compound	symmetry	system	theory	remark	result	experiment
La3PN5	#140	-	r2SCAN	-	theoretical density 6.61 g cm⁻³	-
Ga3P4	#1	-	r²SCAN+rVV10	-	formation energy from the elements -0.4 eV per atom	-
C8H20AuF6N4P	#12	-	r²SCAN+rVV10	-	zz component of the P electric-field-gradient tensor in its principal axis system -0.27 ×10²¹ V/m²; electric field gradient asymmetry η at the phosphorus nucleus 0.36	-
Pt4CaGe2	#136	-	derived from r²SCAN and from the RPA on formation and cohesion (on r²SCAN's orbitals)	-	ΔEf(RPA) − ΔEf(DFT) 0.06 eV per atom	-
ScKGeCl6	#163	-	r2SCAN	-	r2SCAN Eg w/o SOC 3.44 eV	-
bcc K	-	ε_biax = -1% in the (001) plane	r2SCAN	-	average volume per atom 76 Å3/atom	unstrained K (Im-3m): volume 71.77 Å³/atom (66 K, diffraction)
TiHf2S6	#12	S vacancy, atomic position 4i: 0.37, 0, 0.98	HSE06	further charges may be stable	(+2/+1) level relative to the valence band maximum 0.69 eV; (+2/+1) level's depth below the conduction band minimum 0.62 eV	-
SnFe3Mg2	#166	-	r2SCAN	-	zz component of the Sn electric-field-gradient tensor in its principal axis system -17.4 ×10²¹ V/m²; electric field gradient asymmetry η at the tin nucleus 0.00	-
a-Si38C11N27H24 (2.202 g/cm3)	-	-	r2SCAN	a learned potential made the glass	static relative permittivity εr 6.75	-
Ga2Au5La	#71	-	r2SCAN	-	absorption cross section per particle volume (C_abs/V) for a small sphere immersed in water, 400 to 700 nm 23 μm²/μm³; absorption cross section per particle volume (C_abs/V) for a small sphere immersed in water, 700 to 1350 nm 4.0 μm²/μm³	-
NaLiBeF4	Pnma	-	r2SCAN	-	bulk modulus 47 GPa	-
InMg2SbN4	#31	-	r2SCAN	-	specific heat at constant volume at 298 K 0.427 J/g·K	-
C16H12CoN2O4	#9	-	r²SCAN+rVV10	-	stiffness matrix element C44 5.2 GPa; stiffness matrix element C55 4.8 GPa; stiffness matrix element C66 7.0 GPa; stiffness matrix element C15 -4.9 GPa; stiffness matrix element C25 -4.0 GPa; stiffness matrix element C35 0.5 GPa	-
SiS2	-	sheet, 2L, θ = 0°, S aligned over a deeper S atom	r²SCAN+D3(BJ)	-	interlayer binding energy of the bilayer 0.306 J/m2	-
BaSi7P10	#1	-	r2SCAN	signs depend on the cell's orientation	electrooptic constant r41 0.80 pm/V; electrooptic constant r22 0.80 pm/V; electrooptic constant r12 0.54 pm/V; electrooptic constant r53 -0.52 pm/V; electrooptic constant r31 -0.08 pm/V; electrooptic constant r61 0.06 pm/V	-
CdMg2TeSe2	#36	-	r²SCAN and r²SCAN+rVV10	signs depend on the cell's orientation	lattice contribution to the linear electro-optic coefficient r33 0.22 pm/V; lattice contribution to the linear electro-optic coefficient r42 0.20 pm/V; lattice contribution to the linear electro-optic coefficient r23 0.09 pm/V; lattice contribution to the linear electro-optic coefficient r51 0.01 pm/V; lattice contribution to the linear electro-optic coefficient r13 -0.02 pm/V	-
Bi2TeO6	P21/c	self-trapped hole	r2SCAN	-	self-trapping energy 0.76 eV; level position above the VBM 1.99 eV; lattice deformation energy 1.23 eV	-
amorphous Hf41La37Sc22 oxide	-	-	r2SCAN	a learned potential made the glass	static relative permittivity εr 22.077	-
Mg2C3	Pnnm	+2% biaxial strain in the (001) plane	PET-OMat-S (machine-learned potential)	-	strain energy Es 6.419 meV atom⁻¹; average in-plane stress (σxx + σyy)/2 (tensile > 0) 4.006 GPa	-
Pd5B2(100) [C2/c] covered by tantalum digermanide (10-11) [P6222]	-	-	r²SCAN+rVV10	-	ideal work of separation 3.13 J/m2; shortest interatomic distance across the interface 2.37 Å	-
Ba3(BO3)As	P63/mmc	-	r2SCAN	-	hole Fröhlich coupling constant 3.4; electron polaron coupling constant α 3.0	-
molybdenum dioxide (001) [P42/mnm] covered by Nb3S4(10-10) [P63/m]	-	-	r²SCAN+rVV10	-	ideal work of separation 1.76 J/m2; shortest interatomic distance across the interface 1.97 Å; ΔΦ (film relative to the substrate) -0.68 eV	-
GaAl2N3	Cm	-	r2SCAN	-	phonon cut-off frequency ν_max 871 1/cm; highest LO phonon frequency at Γ 871 1/cm; average phonon frequency ⟨ω⟩ 494 1/cm; TD derived from the average phonon frequency 947 K; largest phonon band gap 30 1/cm; zero-point energy 91.8 meV atom⁻¹	-
NbSmBa2O6	#225	(100) facet, outermost layer O, subsurface 2 Ba, from the bulk band edges	r2SCAN	4f levels left out	surface ionization potential 4.5 eV	-